- Zn4P6ON12 (I-43m), substitutional aluminum on the zinc site, assuming phase equilibrium with the bulk decomposition products: r2SCAN with HSE06 band edges defect formation energy at mid-gap 1.38 eV
- HgSbI (C2/m): r2SCAN+rVV10 shifted to the HSE06 gap static index of refraction (electronic only) 3.03, ε∞ 9.21, refractive index n (λ = 589 nm) 3.66, zero-frequency electronic birefringence Δn(0) 0.678, birefringence (λ = 589 nm) 1.061, direct optical absorption onset E_onset at 1 μm⁻¹ 1.75 eV
- paratellurite (TeO2), (001) biaxial strain, ε = +2%: r2SCAN V/N 15.4 Å³ per atom; vs experiment: unstrained TeO2 (P41212): volume 14.70 Å³/atom (diffraction)
- NbVNi14 (P4/mmm): r2SCAN + spin-orbit coupling total spin magnetisation (μ₀M_spin) 0.31 T
- RbTl2CdF5 (Immm): r2SCAN shifted to the HSE06 gap static index of refraction (electronic only) 1.74, ε∞ 3.04, refractive index n (λ = 589 nm) 1.78, zero-frequency electronic birefringence Δn(0) 0.002, birefringence (λ = 589 nm) 0.006, νd 26
- Ti3VC2N2 (P4/mmm), substitutional tungsten on the vanadium site, substituted fraction x = 1/4: optB88-vdW density of states within about 0.4 eV of the Fermi energy 0.437 states/eV per atom
- Er2OS2 (P2_1/c): r2SCAN elastic stiffness constant C46 -0.8 GPa
- Nd3Zn11 (Immm): r2SCAN (remark: metallic, and in good metals electrons carry most of the heat) K/G 2.02, longitudinal elastic wave velocity (vl) 4.18 km/s, vt 2.28 km/s, Debye sound velocity vD 2.54 km/s, Debye temperature 287 K, lower limit of lattice thermal conductivity 0.70 W/(m K)
- YZr4Co5 (P4/mmm): r2SCAN DOS(EF) 0.45 per eV per atom
- Ba2Ge2Te5 (Pna2_1), substitutional antimony on the tellurium site, 4a (0.06, 0.68, 0.95): r2SCAN+rVV10 with HSE06 band edges zero-phonon transition energy for electron capture by the q = 0 defect 0.78 eV, dFC (electron capture, initial charge state 0) 0.19 eV, mean phonon energy ħω for electron capture at q = 0 15 meV, lower limit on the Huang–Rhys factor for electron capture by a center of charge 0 12.9, classical barrier for nonradiative electron capture in the 0 charge state 0.45 eV, PL peak position for radiative electron capture by the 0 charge state 0.59 eV
- BaMg3TiN4 (Cm): r2SCAN elastic stiffness constant C46 -3.7 GPa
- Fr2KSmF6 (Fm-3m): r2SCAN (remark: 4f levels left out) E_hull 0.0 meV/atom, ρ 5.60 g/cm^3, E_form (SOC) -3.521 eV/atom
- KMo2O2Cl7 (C2/c): HSE06 theoretical min. direct gap 3.04 eV
- TbMnSi (Pnma): r2SCAN shear modulus of elasticity 57 GPa, Young's modulus of elasticity 140 GPa
- monoclinic Ga2O3, substitutional zinc on the gallium site, crystallographic site 4i, (x, y, z) = (0.09, 0, 0.29): r2SCAN with HSE06 band edges (remark: further charges may be stable) PL band width W(300 K) for electron capture by the 0 state 0.64 eV
- Li2MnCl6 (P2_1/c): r2SCAN+U magnetic moment per atom 0.33 μB per atom